DFT results

When ThCe4N5 in No. 87 is calculated with r2SCAN, the magnetisation is 0.22 T and the spin polarisation at Fermi level is 59 %.
We ran r²SCAN+rVV10 on Au2BaP in No. 119 and found that its shear modulus is 32.2 GPa, its Young's modulus is 84.6 GPa, its Poisson ratio is 0.31, its density is 9.63 g/cm³, its hydrostatic bulk modulus is 75.8 GPa and its universal anisotropy index is 0.97.
When Li4MnI6F in F-43m is calculated with r2SCAN, the mean spins with what they induce (Mn) is 4 μB.
When Va_N migration in VTiN2 in No. 123 (path: the easiest) is calculated with r²SCAN on a learned potential's paths, the migration barrier is 2.92 eV.
We ran r²SCAN+SOC on free carriers (electrons) in NbCu2NaS4 in No. 40 and found that its Seebeck coefficient at 300 K (doping 1e+18 per cm³) is -628 μV/K, its Seebeck coefficient at 300 K (doping 1e+19 per cm³) is -430 μV/K, its Seebeck coefficient at 300 K (doping 1e+20 per cm³) is -237 μV/K and its Seebeck coefficient at 300 K (doping 1e+21 per cm³) is -94 μV/K.
We ran r²SCAN+SOC on free carriers (electrons) in TaGaBa2O6 in No. 225 and found that its Seebeck coefficient at 900 K (doping 1e+18 per cm³) is -813 μV/K, its Seebeck coefficient at 900 K (doping 1e+19 per cm³) is -615 μV/K, its Seebeck coefficient at 900 K (doping 1e+20 per cm³) is -417 μV/K and its Seebeck coefficient at 900 K (doping 1e+21 per cm³) is -224 μV/K.
When Pt2Rh3Nb3 in No. 47 is calculated with r2SCAN, the states at Fermi level with spin-orbit coupling is 0.58 per eV per atom and the cohesive energy with spin-orbit coupling is 6.25 eV/atom.
We ran PBEsol on Y2LaCaTe4 in No. 10 and found that its volume is 29.8 Å³/atom.
When ordered Cd0.5Zn0.5Se0.5S0.5 in No. 156 (temperature: 300 K) is calculated with r2SCAN, the frequency below which heat is carried (50%) is 28 cm-1 and the frequency below which heat is carried (90%) is 83 cm-1.
When Ge_i in BeGeN2 in No. 33 is calculated with r²SCAN with HSE06 band edges (remark: further charges may be stable), the transition level above valence band (0/-1) is 3.59 eV and the transition level below conduction band (0/-1) is 1.44 eV.
When As_In in CuAu-I ordered In0.5Ga0.5As in No. 115 (defect formation energy minimized over growth conditions) is calculated with r²SCAN+rVV10 with HSE06 band edges (remark: further charges may be stable), the formation energy with Fermi level in mid gap is 1.13 eV.
When IrGe in No. 194 is calculated with r2SCAN, the resistivity times mean free path along worst axis is 12.7 ×10⁻¹⁶ Ω m².
We ran r2SCAN on the (001) surface plane of ZrHfO in No. 14 and found that its work function is 3.21 eV.
We ran r2SCAN on MgSiPAs in No. 24 and found that its lattice constant a is 5.771 Å, its lattice constant b is 5.848 Å, its lattice constant c is 10.44 Å, its density is 2.985 g/cm³ and its mean distance to the nearest neighbour is 2.357 Å.
When Al3Zn5 in No. 166 is calculated with r2SCAN, the interband ε2 (0.5 eV) is 110, the interband ε2 (0.75 eV) is 71, the interband ε2 (1 eV) is 46, the interband ε2 (1.25 eV) is 25, the interband ε2 (1.5 eV) is 15 and the interband ε2 (2 eV) is 18.
We ran HSE06 with spin-orbit coupling on CaBi2O(BO3)2 in Pnma and found that its band gap with spin-orbit coupling in HSE06 is 4.02 eV, its spin splitting at the valence edge in HSE06 is 0.000 meV, its linear coefficient of the valence edge's spin splitting in HSE06 is 0.00 eV Å, its share of Rashba's pattern in the valence edge's spins in HSE06 is 0.00 %, its spin splitting at the conduction edge in HSE06 is 0.000 meV and its linear coefficient of the conduction edge's spin splitting in HSE06 is 0.00 eV Å.
When Hf (hafnium metal) in No. 42 is calculated with r2SCAN, the plasma frequency is 4.03 eV, the rms Fermi velocity is 3.37 ×10⁵ m/s, the resistivity times mean free path is 11.2 ×10⁻¹⁶ Ω m², the lowest plasma frequency is 3.51 eV, the highest plasma frequency is 4.69 eV and the resistivity times mean free path along best axis is 8.59 ×10⁻¹⁶ Ω m².
We ran r²SCAN+rVV10 with HSE06 band edges on R-3 ZnGeO3(0001) on R-3m MgAl2Se4(0001) and found that its valence offset (film less substrate) is -2.13 eV and its conduction offset (film less substrate) is 0.371 eV.
We ran HSE12s on Ag3Ni in No. 221 and found that its volume is 15.9 Å³/atom.
We ran r2SCAN on CuLi2K3F9 in No. 164 and found that its volume is 12.4 Å³/atom.
When free carriers (electrons) in CaCrO4 (calcium chromate(VI)) in No. 141 is calculated with r²SCAN+SOC, the Seebeck coefficient at 300 K (doping 1e+18 per cm³) is -538 μV/K, the Seebeck coefficient at 300 K (doping 1e+19 per cm³) is -341 μV/K, the Seebeck coefficient at 300 K (doping 1e+20 per cm³) is -158 μV/K and the Seebeck coefficient at 300 K (doping 1e+21 per cm³) is -45 μV/K.
We ran r²SCAN+U on Fe5Na3O9 in No. 15 and found that its energy above hull is 10 meV/atom and its density is 3.81 g/cm³.
When MgNiCo3O8 in R-3m is calculated with r²SCAN+U, the elastic constant (C11) is 279 GPa, the elastic constant (C12) is 105 GPa, the elastic constant (C13) is 47.2 GPa, the elastic constant (C33) is 131 GPa, the elastic constant (C44) is 43.8 GPa and the elastic constant (C14) is 5.2 GPa.
When WSnCu6Se8 in No. 216 is calculated with r²SCAN+SOC, the valence spin splitting is 0.00 meV and the conduction spin splitting is 0.00 meV.
When PuHgTl2S4 in No. 10 is calculated with r²SCAN+rVV10, the electron density of states mass is 9.5 m_e, the effective density of conduction states at 300 K is 7.4e+20 per cm³, the distance to the next conduction band of its spin is 0.02 eV, the hole mass is 0.56 m_e, the hole density of states mass is 1.3 m_e and the effective density of valence states at 300 K is 3.7e+19 per cm³.
Experiment gives NbBiBa2O6 (double perovskite, R-3) a band gap of 2.8 eV (film, 300 K, UV-vis-NIR absorption). We ran TASK on Ti_Nb in NbBiBa2O6 in No. 87 (1 out of 4) and found that its calculated widest gap near the Fermi level is 2.699 eV and its calculated gap between filled and empty levels is 0.000 eV.
We ran r2SCAN on NiScSi3 in No. 65 and found that its states at the Fermi level per eV per atom of its element (Sc 3d) is 0.51, its states at the Fermi level per eV per atom of its element (Ni 3d) is 0.19 and its states at the Fermi level per eV per atom of its element (Si 3p) is 0.13.
When InHgSeCl in No. 156 is calculated with r²SCAN+rVV10, the electron mass (in the ab plane) is 0.23 m_e and the electron mass (along c) is 0.29 m_e.
We ran optB88-vdW on GaSbSe4 in No. 112 (remark: without LO-TO splitting) and found that its highest zone-center phonon is 272 cm-1.
When Ge3N4 (phase not stated) is measured, the formation enthalpy is -15.1 kcal/mol, or -0.0935 eV/atom (298 K). We ran r2SCAN on Ge3N4 in P31c and found that its formation energy is -0.16 eV/atom.
We ran r²SCAN+rVV10 on Y5AgTe4 in I4/m and found that its unscreened plasma energy of free electrons is 2.02 eV, its least unscreened plasma energy over polarisations is 1.51 eV, its lowest plasmon is 15.46 eV, its plasmonic quality −ε1/ε2 at 633 nm is 0.06, its sunlight absorbed by an opaque piece is 55 % and its daylight through a 10 nm film is 55 %.
When IrCrFeO6 in No. 163 (temperature: 600 K) is calculated with r²SCAN+U, the lattice thermal conductivity (a) is 2.9 W/(m K), the lattice thermal conductivity (b) is 2.9 W/(m K) and the lattice thermal conductivity (c) is 3.1 W/(m K).